CaF6Pd [R-3m, #166] | DFT-r2SCAN | V_zz at the Ca nucleus 0.29 ×10²¹ V/m² | Ca-site field-gradient asymmetry parameter 0.00 | Ca quadrupolar coupling magnitude 0.287 MHz | highest ν_NQR(Ca) 0.062 MHz | V_zz at the F nucleus 21.0 ×10²¹ V/m² | F-site field-gradient asymmetry parameter 0.31
CuMgO12P4 [C2/c, #15] | DFT-r2SCAN | computed smallest valence-to-conduction band separation at the same k-point 1.24 eV
AlCuP2S6 [R3, #146] | r2SCAN and r2SCAN+rVV10 (remark: signs depend on the cell's orientation) | electronic contribution to the Pockels coefficient r33 0.51 pm/V | electronic contribution to the Pockels coefficient r22 0.51 pm/V | electronic contribution to the Pockels coefficient r11 -0.22 pm/V | electronic contribution to the Pockels coefficient r51 -0.04 pm/V | electronic contribution to the Pockels coefficient r13 -0.02 pm/V | electronic contribution to the Pockels coefficient r41 0.00 pm/V
ordered Ge0.3125Si0.6875 [P1, #1] | DFT-r2SCAN | shortest Si–Si distance 2.35 Å | minimum Ge–Si interatomic distance 2.39 Å
BaErO6SrTa [Cm, #8] | r2SCAN+rVV10 | mass density 7.76 g/cc | E_compound − E_competing phases 13 meV atom⁻¹
BCo2ScSi [I4mm, #107], (100) surface plane, slab thickness = 7.2 Å | DFT-PBEsol | WF 4.40 eV
ErPtSn [P-62m, #189] | DFT-r2SCAN | ω_p 3.1 eV | square root of the mean-square Fermi velocity 0.51 ×10⁶ m/s | logarithmic moment ω_ln of the Eliashberg function 9.3 meV | λ-weighted rms phonon frequency √⟨ω²⟩ 11 meV | λ⟨(ħω)²⟩ 29 meV² | phonon energy at which the cumulative electron-phonon coupling λ(ω) reaches half its total 9.7 meV
CdLi2Se2SiTe2 [C2, #5] | SCAN | computed energy gap 1.86 eV
InO3Sr [Pm-3m, #221] | MACE-MPA-0 (machine-learned potential) | frequency of the highest optical mode at Γ in the computed cell 675.8 1/cm
cubic CdTe(110)/tetragonal HgCdTe2(100) [zincblende (110)] heterostructure, coincidence cell 4 | DFT-HSE06 (remark: this method missed its lab check) | ΔE_v (CdTe relative to HgCdTe2) -0.25 eV | ΔE_c (CdTe relative to HgCdTe2) 0.59 eV
TaN(10-11) [P-6m2] on top of trigonal CaMg2Sb2(0001) | r2SCAN+rVV10 | minimum interfacial distance 2.33 Å | interfacial dipole 1.53 eV
CaFe2O4-type O4Sc2Sr, scandium self-interstitial, at the chemical potential limit most favorable to the defect | r2SCAN with HSE06 band edges | ΔE_f(q = +3) with the Fermi energy at the VBM -6.24 eV | ΔE_f(q = +2) with the Fermi energy at the VBM -2.54 eV | ΔE_f(q = 0) with the Fermi energy at the VBM 6.72 eV
NaIn2MoF8 [C2/m] | DFT-HSE06 | computed smallest valence-to-conduction band separation at the same k-point 3.41 eV
Bi2MnTe4 [R-3m, #166] | optB88-vdW | E_f -0.18 eV/atom
BBa3N3 [P4/mmm, #123] | r2SCAN shifted to the HSE06 gap | computed absorption edge offset above E_g 0.06 eV | direct absorption onset at α = 10 μm⁻¹ 3.06 eV | coefficient of direct absorption for 589 nm light 3.4 per μm | ideal PCE at 0.5 μm absorber thickness (direct transitions only) 30.1 %
AgAl3 [Pmmn] | DFT-PBEsol | average volume per atom 16.2 A^3/atom
FeHf electrode on a-HfO2 | DFT-r2SCAN (remark: a learned potential made the glass) | vacuum WF of the gate electrode with the dielectric removed 3.576 eV | unrelaxed work of separation 3.547 J/m^2
Os(0001) on PbWO4(001) (scheelite structure) | r2SCAN+rVV10 (remark: this method failed a lab check: a work of adhesion's change between two substrates) | interfacial work of separation 1.07 J/m^2 | work of adhesion (capped at twice the metal surface energy) 1.07 J/m^2 | contact angle (CA) 135 degrees
Ag3Ca2Mg [P6_3/mmc, #194] | DFT-r2SCAN | interband imaginary permittivity ε″ at 0.5 eV 126 | interband imaginary permittivity ε″ at 0.75 eV 57 | interband imaginary permittivity ε″ at 1 eV 29 | interband imaginary permittivity ε″ at 1.25 eV 17 | interband imaginary permittivity ε″ at 1.5 eV 13 | interband imaginary permittivity ε″ at 2 eV 5.0
Ba2Cu2STeSe [Cm] | HLE17 | electron effective mass m* 0.57 m₀
ordered Cd0.5Zn0.5Se [I-42d, #122] | DFT-HSE06 | computed smallest valence-to-conduction band separation at the same k-point 1.86 eV; vs experimental value: Cd0.5Zn0.5Se (alloy, F-43m): band gap = 2.1 eV (experimental value quoted from Adachi's 2009 compilation)
Ag2NbO6P [C2/m, #12] | DFT-r2SCAN | V_zz at the P nucleus -1.88 ×10²¹ V/m² | P-site field-gradient asymmetry parameter 0.44
tetragonal GeO2(110)/monoclinic Ga2O3(100) heterostructure | r2SCAN+rVV10 with HSE06 band edges | ΔE_v (GeO2 relative to Ga2O3) -2.18 eV | ΔE_c (GeO2 relative to Ga2O3) -2.60 eV
K3NpS8Sc3 [R-3m, #166] | r2SCAN+rVV10 | electron mass m* in the basal (ab) plane 2.4 m₀